Crystal & Symmetry & System & Functional & V/N [Å^3/atom] & experiment \\
\hline
rhombohedral silver calcium lead chloride Ag2CaPbCl6 & R3 & - & vdW-DF3-opt1 & 25.9 & - \\
BaIrAl3 & Imma & - & DFT-r2SCAN & 22.2 & - \\
orthorhombic Cu2ZnGeS4 & Ama2 & - & DFT-PBEsol & 18.2 & - \\
Lu3CuO6 & P-1 & - & DFT-PBEsol & 12.1 & - \\
TlSbF6 & R-3m & - & DFT (LDA) & 14.9 & - \\
inverse Heusler Fe2CoSi & - & - & HSEsol & 10.8 & - \\
monoclinic lanthanum silver selenide La6AgSe5 & C2/m & - & r2SCAN+rVV10 & 28.5 & - \\
SiC & Imm2 & at 2 GPa & PET-MAD-S 1.6 (machine-learned potential) & 11.1 & SiC (R3m) at ambient pressure: volume 10.35 Å³/atom (diffraction) \\
orthorhombic Nb2Mo4RhPt intermetallic & Pmmm & - & PET-OMat-S (machine-learned potential) & 16.2 & - \\
orthorhombic Lu4Se3O4 & Amm2 & - & DFT-PBEsol & 16.7 & - \\
tetragonal Fe4AuAl5 intermetallic & P4/mmm & - & DFT-r2SCAN & 13.0 & - \\
orthorhombic Ru2PtCuAl4 intermetallic & C222 & - & HSE12s & 13.5 & - \\